Calculated properties

compound, symmetry, case, theory, remark, result, lab value
MnCa3O4, "P2/c, No. 13", "double counting: following, kelvin: 600", "PBEsol+DMFT at 600 K, paramagnetic", -, paramagnetic bandgap Eg calculated with DMFT 4.8 eV; maximum persistent local magnetic moment along one axis in the paramagnetic state (DMFT) 4.9 Bohr magnetons; maximum root-mean-square z component of the instantaneous local moment in DMFT 4.88 Bohr magnetons, -
ordered Na0.5Li0.5NbO3, "P2/m, No. 10", -, DFT (PBE), -, atomic volume 12.1 Å³/atom, -
YP5, P21/m, -, r2SCAN+rVV10, -, density 3.34 g/cm³; formation energy ΔEcp relative to the most competing phases -34 meV atom⁻¹; cohesive energy of the solid 4.34 eV/atom, -
V2O4F, "Pmmn, No. 59", -, r2SCAN meta-GGA, -, atomic volume 12.5 Å³/atom, -
La3SbO6, Cm, -, "the learned potential PET-MAD, at its own relaxed structure and not DFT's", -, mean atomic volume of the MLFF-optimized structure 16.05 Å³/atom; formation energy from a machine learning potential at its own optimized geometries -3.057 eV/atom; ΔE_MLIP vs. competing phases (all phases MLIP-relaxed) 131 meV atom⁻¹, -
tetragonal SiS2, -, "-4.5% biaxial strain in the (001) plane, other dimensions held", PBE+D3(BJ), -, strain-induced change in total energy 18.81 meV atom⁻¹; average of the two in-plane principal stresses (tension taken as positive) -3.573 GPa, -
Li4MnZr2Cl12, Cmmm, -, r2SCAN+rVV10, -, calculated Eg 0.65 eV, -
Al2Se3, "Cc, No. 9", -, "r2SCAN, with polar phonons by Feynman's polaron", -, Fröhlich polaron mass for electrons 0.274 m₀, -
HgSrO2, "R-3m, No. 166", -, DFT (PBE), -, calculated Eg 2.35 eV, -
ordered Hf0.5Zr0.25Ti0.25O2, "P-42m, No. 111", -, PET-OMAD-S (machine-learned potential), doubtful: the cell and its end members may not have kept one structure, mixing energy relative to HfZrO4 and HfTiO4 in the Pban structure -10.15 meV atom⁻¹, -
Ni2BiNaO6, "P312, No. 149", -, r2SCAN meta-GGA, -, calculated Eg (direct) 0.99 eV, -
RbCdN3O6, "R3, No. 146", -, "at 0 K, r2SCAN", -, largest clamped electro-optic coefficient 3.46 pm/V; maximum clamped electro-optic figure of merit n³r 15.9 pm/V; clamped (n³r/ε)_max with ε along the field 2.73 pm/V, -
CuTaO3, R-3c, -, HSE06 hybrid DFT, -, calculated Eg 2.11 eV, "band gap 2.23 eV (powder, diffuse reflectance)"
Mo2Ti2CN3, "Imm2, No. 44", -, MACE-MPA-0 (machine-learned potential), without LO-TO splitting, highest-frequency Γ mode without LO–TO splitting 523 cm^-1, -
PtNb, "P63/mmc, No. 194", -, DFT (PBEsol), -, frequency of the lowest Γ-point optical mode (negative values denote imaginary frequencies) 82.25 cm^-1, -
TiZr2C3, "P-3m1, No. 164", -, DFT (PBEsol), -, density 6.249 g/cm³; average nearest-neighbor distance ⟨dNN⟩ 2.262 Å; lattice parameter along the a axis 3.225 Å; unit-cell edge length c 7.857 Å; average Zr-site bond length (6 nearest neighbors) 2.308 Å, -
AlB2P3, Imm2, -, PET-OMAD-S (machine-learned potential), -, isotropic aggregate VP 9.318 km s⁻¹; transverse elastic wave velocity in the polycrystal 5.543 km s⁻¹; θD from elastic constants 756.6 K, -
V6SeS11, Pmn21, -, r2SCAN+rVV10, -, bulk modulus B0 47 GPa, -
PtV3C, "Pm-3m, No. 221", -, r2SCAN meta-GGA, -, density 9.60 g/cm³; cohesive energy of the solid 6.01 eV/atom; DOS(EF) 0.57 per eV per atom, -
SrIr2B2, Fddd, -, r2SCAN meta-GGA, -, solar-weighted absorptance of a planar surface 55 %; plasmonic figure of merit −ε′/ε″ at 532 nm 0.00; optical reflectivity at a wavelength of 532 nm 41 %; visible light transmittance of a film 10 nm thick 32 %; reflectance difference between polarizations at 532 nm 6 points, -
CsHfO5As, "Pna21, No. 33", -, r2SCAN meta-GGA, -, density 5.65 g/cm³; formation energy ΔEcp relative to the most competing phases -29 meV atom⁻¹; cohesive energy of the solid 5.53 eV/atom, -
SbPO4, "P21/m, No. 11", -, r2SCAN+rVV10, -, density 4.46 g/cm³; cohesive energy of the solid 5.02 eV/atom, density 4.45 g/cm³ (X-ray density)
CV2, "P-3m1, No. 164", -, r2SCAN meta-GGA, -, ab-plane electron-phonon resistivity at room temperature 24.34 μΩ cm; e-ph resistivity at room temperature (I ∥ c) 19.86 μΩ cm; λ 0.168; electron mean free path (EMFP) at room temperature 11.18 nm, -
Cd-doped (10^16.7 cm⁻³) InSe alloyed with 20% GaSe and grown at 325 °C with an anion share of 1, -, -, VASP (PBEsol with hybrid band edges), -, log₁₀ of the hole density in cm⁻³ 16.01; log10(compensating charge concentration [cm^-3]) 16.46; log₁₀ of the solubility C_sol in cm⁻³ 15.25; chemical potential excess over saturation 0.320 eV, -
Au4Ag9Li3Te8, "C2, No. 5", -, HSE06 hybrid DFT, -, calculated Eg (direct) 0.67 eV; calculated fundamental gap including spin–orbit effects 0.59 eV, -
Ge2TeI2, "R-3m, No. 166", -, HSE06 hybrid DFT, -, calculated Eg (direct) 1.67 eV; calculated fundamental gap including spin–orbit effects 1.41 eV, -
NbSeI, "F-43m, No. 216", -, rev-vdW-DF2, the magnetic order is undecided, largest atom-resolved magnetic moment 0.37 Bohr magnetons; magnetization 0.07 T; E(lowest non-FM order) − E(FM) 0.0 meV per magnetic atom, -
Rb, "Im-3m, No. 229", -, AM05, -, calculated Eg 0.00 eV, "band gap 0 eV (a metal, no gap)"
ε-Ti2N, P42/mnm, -, r2SCAN+rVV10, -, atomic volume 12.2 Å³/atom, volume 12.37 Å³/atom (diffraction)
antifluorite Rb2O, -, -, r2SCAN+rVV10, -, density 4.14 g/cm³; formation energy ΔEcp relative to the most competing phases -153 meV atom⁻¹; cohesive energy of the solid 2.63 eV/atom, "density 4 g/cm³, cohesive energy 2.58 eV per atom (heats of formation)"
BeNi2Nb, "R-3m, No. 166", -, r2SCAN meta-GGA, -, atomic volume 11.5 Å³/atom, -
Ga2Ba2Se, "R-3m, No. 166", -, r2SCAN+rVV10, -, ΔHf -1.28 eV/atom, -